DFT results

hcp Y (P63/mmc), at 1 GPa; PET-OMAD-S (machine-learned potential); lowest optical-branch frequency at the BZ center (negative for an imaginary mode): 94.24 cm-1; mean coefficient of linear thermal expansion at room temperature: 6.695 10⁻⁶/K; thermodynamic Grüneisen parameter γth at room temperature: 0.579; constant-pressure heat capacity at room temperature: 24.52 J/(mol K); 298.15 K entropy: 44.56 J/(mol K) [experimental value: Y (P63/mmc) at ambient pressure: linear thermal expansion coefficient 10.6 10⁻⁶/K (polycrystal, 295 K, CRC Handbook value), Grüneisen parameter 1, standard entropy 10.63 cal/(mol K) (298.15 K, heat-capacity calorimetry); Y (hcp, P63/mmc) at ambient pressure: heat capacity 26.7 J/(mol K) (298 K)]
SrCaF₄ (P4/mmm, No. 123); DFT (PBEsol); mean coefficient of linear thermal expansion at room temperature: 18.96 10⁻⁶/K; thermodynamic Grüneisen parameter γth at room temperature: 1.794; constant-pressure heat capacity at room temperature: 138.06 J/(mol K); 298.15 K entropy: 152.58 J/(mol K)
CsNb2HO5 (Pna21); a learned potential, harmonic, on a structure that the potential relaxed and DFT didn't; first phononic band gap edge ratio from a machine-learned interatomic potential (upper/lower, 1 when there is no gap): 1.04; ZPE (MLIP): 75.9 meV per atom; harmonic lattice entropy at 298 K from ML force field phonons: 202.5 J/(mol K)
Cs₂ZrF₆ (caesium hexafluorozirconate) (P3̄m1, No. 164); r2SCAN, harmonic, at constant volume; Cv (r2SCAN, harmonic, T = 298 K): 199.8 J/(mol K)
K₂BrCl (Cmc2₁, No. 36); a learned potential, harmonic, on a structure that the potential relaxed and DFT didn't; first phononic band gap edge ratio from a machine-learned interatomic potential (upper/lower, 1 when there is no gap): 1; ZPE (MLIP): 20.1 meV per atom; harmonic lattice entropy at 298 K from ML force field phonons: 173.6 J/(mol K)
Na₂CuSn₁₄As₂ (F4̄3m, No. 216), element: Na; a learned potential, harmonic, on a structure that the potential relaxed and DFT didn't; first phononic band gap edge ratio from a machine-learned interatomic potential (upper/lower, 1 when there is no gap): 1.04; ZPE (MLIP): 21.7 meV per atom; harmonic lattice entropy at 298 K from ML force field phonons: 838 J/(mol K); average vibrational frequency of Na from a machine-learning potential: 69 cm-1; rms displacement of Na along one axis at 298 K from a machine-learned potential: 0.282 Å
BaHg₂Pb₂ (I4/mmm, No. 139), element: Ba; r2SCAN, harmonic; upper edge divided by lower edge of the lowest-frequency gap in the r2SCAN phonon spectrum (set to 1 without a gap): 1.31; E_ZPE (r2SCAN): 11.2 meV per atom; vibrational contribution to the entropy at 298 K using the r²SCAN functional: 294.0 J/(mol K); Ba phonon band center from r2SCAN: 56 cm-1; mean force constant of Ba (r2SCAN): 27 N/m; RMS displacement of Ba along one axis at 0 K (r2SCAN): 0.0485 Å
DyMgCu₄ (F4̄3m, No. 216); PBEsol, quasi-harmonic to first order, at constant pressure, with the electrons' part, if any; constant-pressure heat capacity at room temperature calculated with PBEsol: 147.6 J/(mol K)
rock-salt KBr (Fm-3m); DFT (PBEsol); mean coefficient of linear thermal expansion at room temperature: 39.66 10⁻⁶/K; thermodynamic Grüneisen parameter γth at room temperature: 1.597; constant-pressure heat capacity at room temperature: 51.84 J/(mol K); 298.15 K entropy: 96.30 J/(mol K) [experimental value: linear thermal expansion coefficient 40.5 10⁻⁶/K, Grüneisen parameter 1.49 (high-temperature limit, thermal expansion data), heat capacity 51.8 J/(mol K) (273 K), standard entropy 95.9 J/(mol K) (cubic, 298 K)]
KW₂O₆ (P4/mmm, No. 123); r2SCAN, quasi-harmonic to first order, at constant pressure, with the electrons' part, if any; r2SCAN-calculated heat capacity Cp at room temperature: 173.7 J/(mol K)
ZnSi(OH)₆ (R3, No. 146); r2SCAN+rVV10, harmonic; upper edge divided by lower edge of the lowest-frequency gap in the r2SCAN phonon spectrum (set to 1 without a gap): 1.09; E_ZPE (r2SCAN): 183.9 meV per atom; vibrational contribution to the entropy at 298 K using the r²SCAN functional: 154 J/(mol K)
Mg₂CdZn₃ (P6₃/mmc, No. 194); PBEsol, harmonic, at constant volume; harmonic Cv(298 K) from PBEsol: 143.4 J/(mol K)